When Sc6PSe2S3 [C2/m] is calculated with DFT-r2SCAN, the EFG V_zz (P) is -0.28 ×10²¹ V/m², the η of the EFG at P is 0.35, the EFG V_zz (Se) is 0.69 ×10²¹ V/m² and the η of the EFG at Se is 0.25.
We ran DFT-r2SCAN on CaYAuSe3 [P21/m] and found that its fraction of incident sunlight absorbed by an opaque specimen is 72 %, its VLT (10 nm film) is 66 %, its hyperbolic bandwidth is 0.00 eV and its mean imaginary part of the interband dielectric function from 800 to 2500 nm is 1.4.
When Mn6B5C [Amm2] is calculated with DFT-r2SCAN, the volume is 8 Å3/atom.
When LaBi2O6 [P-31m] is calculated with DFT-r2SCAN, the CIE L* is 47, the a* value is -3, the CIE 1976 b* coordinate is -5 and the chroma C* is 6.
We ran DFT-r2SCAN on Mn4Fe2Ga3 [I4/mmm] and found that its modulus of elasticity in shear is 64 GPa and its elastic modulus is 160 GPa.
When the (11-1) surface plane of ZrVO4 [P2/c] (top layer O, then 2 O) is calculated with r2SCAN+U, the on-site magnetic moment μ of the outermost V atoms is 0.74 Bohr magnetons.
We ran r2SCAN+rVV10 on Fd-3m MgAl2O4(110) on Pnma Sb2Se3(100) and found that its W_sep is 0.60 J/m², its shortest nearest-neighbour distance across the interface is 2.20 Å and its interface dipole is 0.57 eV.
We ran DFT-r2SCAN on PtIn [P63/mmc] and found that its plasma frequency is 6.65 eV, its r.m.s. Fermi speed is 10.8 ×10⁵ m/s, its electrical resistivity times electron MFP is 12.7 ×10⁻¹⁶ Ω m², its minimum unscreened plasma frequency is 5.05 eV, its maximum plasma frequency is 7.31 eV and its ρλ product along the best axis is 10.7 ×10⁻¹⁶ Ω m².
When a Ga_Zr center in ferroelectric orthorhombic ZrO2 (in the growth that favours it most) is calculated with r2SCAN with HSE06 band edges (remark: further charges may be stable), the formation energy for E_F in the middle of the band gap is 0.80 eV.
We ran r2SCAN+rVV10 on C20H12N4NiS8 [P-1] and found that its orbital-resolved DOS at E_F for Ni 3d (eV⁻¹ per Ni atom) is 0.78, its orbital-resolved DOS at E_F for C 2p (eV⁻¹ per C atom) is 0.059, its orbital-resolved DOS at E_F for N 2p (eV⁻¹ per N atom) is 0.041, its orbital-resolved DOS at E_F for H 1s (eV⁻¹ per H atom) is 0.007 and its orbital-resolved DOS at E_F for S 3p (eV⁻¹ per S atom) is 0.36.
When Sn4SSe2Te [Pmm2] is calculated with DFT-HSE06, the formation energy per atom is -0.3 eV per atom.
We ran DFT-r2SCAN on C36 MgNi2 and found that its C11 is 239 GPa, its C12 is 92.8 GPa, its C13 is 81.6 GPa, its C33 is 248 GPa and its C44 is 57.2 GPa.
We ran DFT-r2SCAN on ZrPtCuSi2 [I-4m2] and found that its compression modulus is 178 GPa.
When CuCrTeO6 [P42nm] is calculated with DFT-r2SCAN, the vibrational contribution to the free energy at 50 K is 72 meV atom⁻¹, the vibrational contribution to the free energy at 100 K is 71 meV atom⁻¹, the vibrational contribution to the free energy at 200 K is 64 meV atom⁻¹, the vibrational contribution to the free energy at 298 K is 51 meV atom⁻¹, the vibrational contribution to the free energy at 600 K is -26 meV atom⁻¹ and the vibrational contribution to the free energy at 1000 K is -183 meV atom⁻¹.
We ran DFT-r2SCAN on Sc2Co2Al [Immm] and found that its slope of ln(magnetic moment) vs. ln(volume) is 3.28 and its bulk modulus B is 112 GPa.
We ran DFT (LDA) on InZnI3 [C2/m] and found that its formation energy per atom is -0.8 eV per atom.
When PtInS4 [P-3] is calculated with r2SCAN+rVV10, the net magnetic moment μ is 0.0 μB per atom.
We ran DFT-HSE06 on Y2Sc3In2N7 [R3m] (-4.5% biaxial strain in the (0001) plane) and found that its lowest q = 0 optical phonon frequency ν_opt (minus sign if imaginary) is 68.96 cm⁻¹.
We ran r2SCAN+rVV10 on Rb2HgHfI6 [R-3] and found that its average Bader volume per Rb atom is 32.2 Å3, its average Bader volume per Hg atom is 39.8 Å3, its average Bader volume per Hf atom is 14.1 Å3 and its average Bader volume per I atom is 50.0 Å3.
When Ca2Cu3AuGe4 [P-4m2] is calculated with DFT-r2SCAN, the germanium 4p occupation number per atom is 3.4 and the germanium 4p band centre (filled states only, Fermi level at zero) is -3.13 eV.
We ran DFT-r2SCAN on Sc6Co5Ga [Immm] and found that its orbital-resolved DOS at E_F for Sc 3d (eV⁻¹ per Sc atom) is 0.45, its orbital-resolved DOS at E_F for Co 3d (eV⁻¹ per Co atom) is 0.21, its orbital-resolved DOS at E_F for Ga 4s (eV⁻¹ per Ga atom) is 0.016 and its orbital-resolved DOS at E_F for Ga 4p (eV⁻¹ per Ga atom) is 0.32.
We ran DFT-r2SCAN on CaLaPuN3 [P21/m] and found that its calculated direct band gap is 0.45 eV.
We ran DFT-PBEsol on K2CuC2O6 [Fdd2] (at 6 GPa) and found that its volume is 12 Å3/atom. In experiments on K2CuC2O6 (Fdd2) at ambient pressure, the volume is 14.11 Å³/atom (diffraction).
When La4ZnSn3 [Pmm2] is calculated with DFT-r2SCAN, the slope of ln(magnetic moment) vs. ln(volume) is -0.54 and the bulk modulus B is 55.2 GPa.
When C3I3N3 [R-3c] is calculated with DFT (LDA), the volume is 19 Å3/atom.
We ran DFT-r2SCAN on YPd7Ga2 [I4/mmm] and found that its DOS at the Fermi level is 0.17 per eV per atom.
When a v_Se× center in CoSe [P-3m1] (36-atom cell, Co-rich) is calculated with DFT-r2SCAN (remark: doubtful: it includes the strain energy of another functional's geometry), the E_f is 1.3 eV.
We ran DFT-r2SCAN on Sr2Pd2Ga [Fdd2] (remark: metallic, and in good metals electrons carry most of the heat) and found that its B/G is 2.30, its P-wave velocity V_P is 3.71 km s⁻¹, its transverse speed of sound is 1.94 km s⁻¹, its average sound velocity is 2.17 km s⁻¹, its Debye temperature is 224 K and its κ_min is 0.50 W/(m·K).
When NaAgMgI4 [Imma] is calculated with r2SCAN+rVV10, the average Bader volume per Na atom is 9.5 Å3, the average Bader volume per Ag atom is 25.6 Å3, the average Bader volume per Mg atom is 6.8 Å3 and the average Bader volume per I atom is 49.1 Å3.
When BaCaIr2N2 [P-4m2] is calculated with DFT-HSE06, the calculated E_g (with SOC) is 0.00 eV.
We ran DFT-r2SCAN on YCuPH [P4/nmm] and found that its C_abs/V of a small sphere in water (400–700 nm) is 13 μm²/μm³ and its C_abs/V of a small sphere in water (700–1350 nm) is 2.5 μm²/μm³.
When Ba2In2Sn2As [C2/m] is calculated with DFT-r2SCAN, the orbital-resolved DOS at E_F for As 4p (eV⁻¹ per As atom) is 0.053.